Simulation summary

We ran r2SCAN+rVV10 with HSE06 band edges on H vacancy in C17H16N2 in P-1 (site 2i at 0.44 0.54 0.37, in equilibrium with the phases into which the crystal would decompose) and found that its formation energy with Fermi level in mid gap is 1.66 eV.

When hydrogen on the oxygen site ($\mathrm{H_{O}}$) in monoclinic Ga$_{2}$O$_{3}$ (4i site at (0.5, 0, 0.76), under the growth conditions most favorable for the defect) is calculated with r2SCAN with HSE06 band edges (remark: further charges may be stable), the formation energy with Fermi level at valence band top (charge +1) is -1.53 eV and the formation energy with Fermi level at valence band top (charge -1) is 6.73 eV.

We ran r2SCAN+D3(BJ) on a MoCs$_{2}$OBr$_{5}$(100) slab in I4mm, no. 107 (11.2-Å-thick slab) and found that its surface electron affinity is 4.61 eV.

When a BaSi$_{6}$/SiGe(001) stack is calculated with r2SCAN with HSE06 band edges, the electron barrier is 0.98 eV and the hole barrier is 0.05 eV.

We ran DFT-r2SCAN on Ga$_{4}$Mn in Im$\bar{3}$m, no. 229 (remark: One compound that might be among its lowest competing phases, Mn6Ga29 (from the Materials Project, space group P-1, with 70 atoms in its primitive cell), went uncalculated, so the energy above the hull may be too low) and found that its energy above hull is 0.0 meV/atom.

When VNa$_{3}$Br$_{6}$ in C2, no. 5 is calculated with r2SCAN+U+rVV10, the effective density of valence states at 300 K is 1.4e+20 per cm³, the distance to the next valence band of its spin is 0.05 eV and the distance to the valence top of the other spin is 0.39 eV.

When BrI in Cmcm, no. 63 is calculated with revPBE0, the theoretical smallest direct gap is 3.287 eV.

When Ag$_{2}$La$_{4}$N in P2$_{1}$/m, no. 11 is calculated with DFT-r2SCAN, the states at the Fermi level per eV per atom of its element (La 5d) is 0.92, the states at the Fermi level per eV per atom of its element (La 4f) is 0.079, the states at the Fermi level per eV per atom of its element (Ag 4d) is 0.040 and the states at the Fermi level per eV per atom of its element (N 2p) is 0.076.

We ran PET-MAD-S 1.6 (machine-learned potential) on ordered Sc$_{0.625}$In$_{0.375}$N in R$\bar{3}$m, no. 166 and found that its formation energy is -1.36 eV per atom.

We ran optPBE-vdW on Sc$_{2}$B in P$\bar{3}$m1, no. 164 (constrained to the Sc$_{2}$C lattice) and found that its lowest optical phonon at the zone centre (negative if imaginary) is 169.1 cm⁻¹.

We ran DFT-HSE06 on chlorine on the oxygen site ($\mathrm{Cl_{O}}$) in ZnSrO$_{2}$ in Pnma, no. 62 (4c position, (x, y, z) = (0.26, 0.25, 0.46)) and found that its transition level above valence band (+1/0) is 3.80 eV and its transition level below conduction band (+1/0) is 0.03 eV.

We ran DFT-r2SCAN on Al$_{2}$Zn$_{4}$Sc$_{3}$ in C2/m, no. 12 and found that its nearest neighbours (Zn–Zn) is 2.50 Å, its nearest neighbours (Zn–Al) is 2.53 Å and its nearest neighbours (Sc–Zn) is 2.85 Å.

When C$_{7}$H$_{11}$ClN$_{2}$OS in C2, no. 5 is calculated with r2SCAN+rVV10, the electrons per atom (filled shells, N 2p) is 3.0, the band centre from the valence band top (filled shells, N 2p) is -6.20 eV, the electrons per atom (filled shells, S 3p) is 3.8, the band centre from the valence band top (filled shells, S 3p) is -3.04 eV, the electrons per atom (filled shells, Cl 3p) is 5.7 and the band centre from the valence band top (filled shells, Cl 3p) is -0.79 eV.

When ordered ScIr$_{2}$Ga$_{0.5}$Al$_{0.5}$ in P4/mmm, no. 123 is calculated with DFT-r2SCAN, the field gradient Vzz (Ga) is 0.14 ×10²¹ V/m², the field gradient's asymmetry (Ga) is 0.00, the quadrupole coupling size (Ga) is 0.567 MHz, the highest NQR line (Ga) is 0.283 MHz, the field gradient Vzz (Al) is -0.05 ×10²¹ V/m² and the field gradient's asymmetry (Al) is 0.00.

We ran r2SCAN+rVV10 on the (110) surface of Cd2InSb5 in C2/m (remark: perhaps lowered by a distortion) and found that its surface energy is 0.42 J/m².

When PuRb$_{2}$F$_{5}$ in Pnma, no. 62 is calculated with r2SCAN+U, the formation energy is -3.59 eV per atom.

When Nb$_{2}$CoS$_{6}$ in P$\bar{1}$, no. 2 (T = 300 K) is calculated with r2SCAN+rVV10, the frequency below which heat is carried (50%) is 74 cm-1 and the frequency below which heat is carried (90%) is 189 cm-1.

We ran r2SCAN with the coupling to phonons on RhZr in Cmcm, no. 63 and found that its Sommerfeld coefficient γ in r2SCAN, with any correction for spin-orbit coupling is 2.35 mJ/(mol K²).

We ran DFT-r2SCAN on Ta$_{40}$ScSb$_{8}$Se$_{8}$ in C2, no. 5 and found that its net magnetic moment is 0.00 μB per atom.

We ran DFT-HSE06 on UPt₂P₂ in P4/nmm, #129 and found that its density of states within about 0.2 eV of the Fermi level is 0.380 states/eV per atom, its spin polarisation near the Fermi level is 38.07 % and its largest spin moment on one atom is 2.150 μB.

When Ba2SrGa2 in Immm is calculated with DFT-r2SCAN, the resistivity times mean free path along worst axis is 38.4 ×10⁻¹⁶ Ω m².

When IrCu2Al in F-43m is calculated with MACE-MPA-0 (machine-learned potential), the lowest optical phonon at the zone centre (negative if imaginary) is 130.1 cm⁻¹.

We ran DFT-r2SCAN on SnGa$_{3}$Ba$_{2}$ in Fmmm, no. 69 and found that its bulk modulus is 42 GPa.

When free holes in bromargyrite (AgBr) is calculated with r2SCAN + SOC (remark: The undoped crystal's own electrons and holes change the coefficient by 10 μV/K or more up to 10¹⁸ per cm³ at 900 K, and the second set's often at heavier doping and lower temperature too. Those values hang on the gap, and on giving electrons and holes the same relaxation time. r2SCAN usually makes a gap too narrow. HSE06 gives these bands a gap of 1.92 eV), the highest power factor over relaxation time (300 K) is 66 ×10¹⁰ W/(m K² s), the highest power factor over relaxation time (600 K) is 150 ×10¹⁰ W/(m K² s) and the highest power factor over relaxation time (900 K) is 200 ×10¹⁰ W/(m K² s).

We ran DFT-r2SCAN on Ga$_{2}$RuCo in P4/mmm, no. 123 and found that its nearest neighbours (Co–Ga) is 2.52 Å and its nearest neighbours (Ru–Ga) is 2.57 Å.

We ran r2SCAN+U on Cr$_{2}$Mn$_{2}$Li$_{3}$O$_{8}$ in P$\bar{1}$, no. 2 and found that its hole mass (at 22° from the normal to the ab plane) is 0.90 m_e, its hole mass (at 2° from b) is 1.9 m_e and its hole mass (at 17° from [10−1]) is 6.5 m_e.

In experiments on C18H14N2O2S2 (P21/c), the optical gap is 2.46 eV (diffuse reflectance). When C$_{18}$H$_{14}$N$_{2}$O$_{2}$S$_{2}$ in P2$_{1}$/c, no. 14 is calculated with DFT-HSE06, the theoretical band gap is 2.67 eV.

We ran MACE-MPA-0 (machine-learned potential) on In2Al2SbAs3 in P-4m2 (-1.5% uniaxial strain along [001]) (remark: without LO-TO splitting) and found that its highest zone-center phonon frequency is 318 cm⁻¹.

We ran DFT-r2SCAN on YIn2CrS6 in R3 and found that its bulk over shear modulus is 2.44, its longitudinal sound speed is 5.49 km/s, its transverse sound speed is 2.83 km/s, its mean sound speed is 3.16 km/s, its Debye temperature is 338 K and its minimum lattice thermal conductivity is 0.80 W/(m K).

We ran DFT-r2SCAN on Ta$_{3}$B$_{4}$ in Immm, no. 71 (T = 600 K) (remark: metallic, and in good metals electrons carry most of the heat; by r2SCAN, their part is 76 W/(m K) at 300 K; the lattice part leaves out scattering by electrons, so may be too high) and found that its lattice thermal conductivity (a) is 24 W/(m K), its lattice thermal conductivity (b) is 20 W/(m K) and its lattice thermal conductivity (c) is 16 W/(m K).

We ran DFT-r2SCAN on Cu$_{2}$Pd$_{6}$Fe$_{3}$ in C2/m, no. 12 and found that its electrons per atom (filled shells, Fe 3d) is 6.5, its band centre from the Fermi level (filled shells, Fe 3d) is -3.57 eV, its electrons per atom (filled shells, Pd 4d) is 9.4, its band centre from the Fermi level (filled shells, Pd 4d) is -3.19 eV, its electrons per atom (filled shells, Cu 3d) is 9.8 and its band centre from the Fermi level (filled shells, Cu 3d) is -2.61 eV.

We ran DFT (LDA) on Y$_{3}$C$_{2}$ in R$\bar{3}$m, no. 166 (remark: without LO-TO splitting) and found that its highest zone-center phonon frequency is 530 cm⁻¹.